Simulation summary

formula	symmetry	case	theory	remark	result	experiment
Sc2ZnAl3	No. 166	(0001) in-plane biaxial strain of +1.5%	PET-OMat-S (machine-learned potential)	-	volume 18 A^3/atom	-
FeTaO4	No. 13	-	r2SCAN+U	-	average spin moment per Fe atom including induced moments 5 Bohr magnetons	-
Nb6RhSn	Pm-3	-	r2SCAN	-	unscreened Drude plasma energy 3.20 eV; lowest-energy plasmon 19.61 eV; localized surface plasmon resonance quality factor −ε1/ε2 at 633 nm 0.27; absorptance averaged over the solar spectrum in the opaque limit 32 %; visible light transmission (VLT) through a 10 nm film 13 %; average interband contribution to Im(ε) in the 800–2500 nm range 64	-
Mo2B(001)/InGa3N4(010) [wurtzite (11-20)] contact	-	-	r2SCAN+rVV10 with HSE06 band edges	this method failed a lab check: a barrier's change between two metals on one substrate	electron Schottky barrier -0.03 eV; hole Schottky barrier 2.21 eV	-
Na2FeH2F8	No. 12	-	HSE06	-	computed smallest direct band-gap energy Eg,dir 2.77 eV	-
Pd4Pt2Sn	No. 12	-	r2SCAN	-	worst-axis resistivity scaling figure of merit ρ0 × λ 18.8 ×10⁻¹⁶ Ω m²	-
Fe6ScAlN	No. 99	(1,1) superlattice	r2SCAN	-	net magnetic moment μ 1.4 Bohr magnetons per atom	-
Zr3C2N	No. 139	-	r2SCAN	-	bulk modulus K 243 GPa	-
CFN	Imm2	-	mTASK	-	computed energy band gap 8.8 eV	-
MgHgZn2Te4	No. 156	-	r2SCAN	-	lowest ω_opt(Γ) (< 0 if imaginary) 23.45 cm^-1	-
(100) NbRu3 surface	No. 139	slab thickness = 7.7 Å	HSE03	-	computed energy band gap 0.0 eV	bulk NbRu3 (phase not stated): band gap = 0 eV (a metal, no gap)
ScRuCo2C	No. 123	-	r2SCAN	-	lowest ω_opt(Γ) (< 0 if imaginary) 158.4 cm^-1	-
Ca2RhB	R3m	-	r2SCAN+rVV10	-	Rh 4d PDOS per atom integrated over occupied states 8.4; Rh 4d-band center vs. EF (occupied states) -3.33 eV; B 2p PDOS per atom integrated over occupied states 2.6; B 2p-band center vs. EF (occupied states) -3.46 eV	-
Ta13Fe2	No. 58	-	r2SCAN	-	highest magnetic moment on any atom 2.38 Bohr magnetons; net magnetization 0.00 T; abs((N_↑ − N_↓)/(N_↑ + N_↓)) at EF 0.00 %; E(lowest non-FM order) − E(FM) -49 meV per magnetic atom	-
BaNbRhO6	P312	(11-20) surface, 10.5 Å film	r2SCAN	-	largest atomic spin magnetic moment 0.569 Bohr magnetons	-
H_i at the Al(001)/Ge(001) interface	-	areal density 1.55 × 10¹⁴ cm⁻²	r2SCAN	an idealized interface; this method failed its lab check	solute segregation energy ΔE_seg referenced to a bulk-like site in Ge -1.19 eV; solute segregation energy ΔE_seg referenced to a bulk-like site in Al -0.31 eV; partitioning energy (bulk Al minus bulk Ge) -0.88 eV; change in n-type Schottky barrier height (doped − undoped) -0.02 eV	-
CuTa2O6	No. 2	-	r2SCAN	-	C24 21.1 GPa; C25 30.5 GPa; C26 11.3 GPa; C34 7.9 GPa; C35 46.3 GPa; C36 5.7 GPa	-
LiPbMnTa2S5	No. 156	-	r2SCAN	-	formation energy per atom -1.2 eV/atom	-
amorphous As31Sb26S25Se18	-	-	r2SCAN+rVV10	a learned potential made the glass; its conductivities tend to be high	κ_min (Cahill-Pohl, 300 K) 0.31 W m⁻¹ K⁻¹; high-temperature limit of the Cahill-Pohl minimum thermal conductivity 0.32 W m⁻¹ K⁻¹; longitudinal acoustic (LA) sound velocity vLA 2.51 km s⁻¹; shear-wave velocity VS 1.38 km s⁻¹	-
CuAu6Zn8	No. 148	-	r2SCAN	-	partial DOS of Cu 3d states at EF per eV and Cu atom 0.12; partial DOS of Au 5d states at EF per eV and Au atom 0.053; partial DOS of Zn 3d states at EF per eV and Zn atom 0.006	-
CrICl2	No. 12	-	r2SCAN+U+rVV10	-	magnitude of CQ(I) 798 MHz; frequency of the uppermost I NQR line 238 MHz; electric field gradient Vzz at Cl -12.2 ×10²¹ V/m²; quadrupole asymmetry parameter for chlorine 0.43; magnitude of CQ(Cl) 24.1 MHz; frequency of the uppermost Cl NQR line 12.4 MHz	-
Rb6SnBr8	R-3	-	r2SCAN+rVV10	-	electric field gradient Vzz at Rb 1.53 ×10²¹ V/m²; quadrupole asymmetry parameter for rubidium 0.97; magnitude of CQ(Rb) 4.95 MHz; frequency of the uppermost Rb NQR line 2.84 MHz; electric field gradient Vzz at Sn 0.68 ×10²¹ V/m²; quadrupole asymmetry parameter for tin 0.00	-
ordered Rb0.75Na0.25Pb	No. 63	-	r2SCAN	-	formation energy per atom -0.4 eV/atom	-
NiCrSe4	No. 10	-	r2SCAN+rVV10	-	ωp 2.81 eV; vF,rms 3.89 ×10⁵ m/s; resistivity–mean free path product (ρλ) 26.8 ×10⁻¹⁶ Ω m²; lowest Drude plasma frequency 2.06 eV; maximum Drude plasma frequency 3.51 eV; resistivity–mean free path product along the best axis 17.2 ×10⁻¹⁶ Ω m²	-
FrBa2Nb3O10	P4/mmm	-	r2SCAN	-	electric field gradient Vzz at Fr 3.22 ×10²¹ V/m²; quadrupole asymmetry parameter for francium 0.00; electric field gradient Vzz at Ba 2.31 ×10²¹ V/m²; quadrupole asymmetry parameter for barium 0.00; magnitude of CQ(Ba) 13.2 MHz; frequency of the uppermost Ba NQR line 6.58 MHz	-
Rh2ZnAl	No. 123	-	r2SCAN	-	bulk modulus K 207 GPa	-
SrPd2Al5	No. 71	-	r2SCAN	-	ε2^inter(0.5 eV) 52; ε2^inter(0.75 eV) 40; ε2^inter(1 eV) 36; ε2^inter(1.25 eV) 29; ε2^inter(1.5 eV) 19; ε2^inter(2 eV) 16	-
PtSe2	No. 166	-	HSE06 + spin-orbit coupling	-	electrical conductivity per relaxation time σ/τ of the undoped material at room temperature 0.00069 ×10¹⁸ per Ω m s; electrical conductivity per relaxation time σ/τ of the undoped material at 600 K 0.16 ×10¹⁸ per Ω m s; electrical conductivity per relaxation time σ/τ of the undoped material at 900 K 1.2 ×10¹⁸ per Ω m s	-
Zr2NiAl	P21/m	-	r2SCAN	-	ωp 3.03 eV; vF,rms 2.95 ×10⁵ m/s; resistivity–mean free path product (ρλ) 17.2 ×10⁻¹⁶ Ω m²; lowest Drude plasma frequency 2.17 eV; maximum Drude plasma frequency 3.53 eV; resistivity–mean free path product along the best axis 12.6 ×10⁻¹⁶ Ω m²	-
CaV2O6	No. 12	-	r2SCAN	-	dE_g/dP -10.2 meV/GPa; computed band-gap deformation potential dE_g/d ln V 0.20 eV; computed volume deformation potential of the minimum direct band gap 0.85 eV; bulk modulus under hydrostatic loading 19.2 GPa	bulk modulus = 49.1 GPa (powder, high-pressure synchrotron X-ray diffraction)
CdBeO2	No. 122	-	r2SCAN	-	rigidity modulus 61 GPa; Young modulus 162 GPa	-
Y6RhS5	C2/m	-	r2SCAN	-	C44 59.2 GPa; C55 60.2 GPa; C66 48.1 GPa; C15 -13.7 GPa; C25 14.3 GPa; C35 0.8 GPa	-